Computed values

Cs2PbBr3Cl (space group Immm, orthorhombic) by r2SCAN+rVV10 -> energy of formation -1.71 eV per atom
cesium tetraperoxotungstate(VI) (space group P21/c, monoclinic) by r2SCAN -> energy of formation -1.25 eV per atom
Ta2O3(TeO3)2 (space group P21/c), W on Ta's site, site 4e at 0.37 0.0 0.6 by r2SCAN with HSE06 band edges (remark: further charges may be stable) -> unpaired electrons (charge +1) 0.00, unpaired electrons (charge -2) 1, unpaired electrons (charge -3) 0.00
Mg2FePtO6 (space group R3, rhombohedral), at 600 K by r2SCAN+U -> lattice thermal conductivity (a) 4.3 W/(m K), lattice thermal conductivity (b) 4.3 W/(m K), lattice thermal conductivity (c) 3.9 W/(m K)
TaWC (space group P3m1) by r2SCAN -> states at the Fermi level 0.32 per eV per atom
CaGa2S2Se2 (space group Cccm, orthorhombic), on the lattice of SrGa2S2Se2 by PBEsol -> lowest optical phonon at the zone centre (negative if imaginary) 44.59 cm⁻¹
ZrN on GaP(001) by r2SCAN -> interface energy 1.46 J/m²
orthorhombic indium(III) tungstate by r2SCAN -> volume 18.7 Å³ per atom [measured: volume = 18.38 Å³/atom (diffraction)]
Mg3Zr4N7 (space group I4/mmm, tetragonal) by r2SCAN+rVV10 -> width of the clear window above the lowest plasmon 0.39 eV, width of the hyperbolic range of photon energy 0.62 eV, chroma C* 10, lightness L* 49, redness a* 0.00, yellowness b* -10
HgCd2Te2Se (space group Cmc21, orthorhombic), V_Hg defect, in the growth that favours it most by r2SCAN+rVV10 with HSE06 band edges -> formation energy with Fermi level at valence band top (charge -2) 2.38 eV
Ti8ZnBi2 (space group C2/m, monoclinic) by r2SCAN -> states at the Fermi level 0.52 per eV per atom
Eu2Pt3Si5 (space group Ibam, orthorhombic) by r2SCAN -> reflectance (450 nm) 43 %, reflectance (550 nm) 43 %, reflectance (633 nm) 47 %, reflectance (650 nm) 49 %
SnAt2, 2D slab, two layers, turned 180°, At over Sn by LDA -> binding energy of the two layers 0.148 J/m²
Mn2RuN (space group R3m, rhombohedral) by r2SCAN -> interband ε2 (0.5 eV) 114, interband ε2 (0.75 eV) 70, interband ε2 (1 eV) 48, interband ε2 (1.25 eV) 37, interband ε2 (1.5 eV) 29, interband ε2 (2 eV) 26
CrHfCN (space group P4/mmm, tetragonal), W_Hf defect, 1 in 8 by PBEsol -> substitution energy 1.40 eV
Sn2GeAs4 (space group C2/m, monoclinic) by r2SCAN+rVV10 -> density 5.24 g/cm³, energy above competing phases 52 meV/atom, cohesive energy 3.35 eV/atom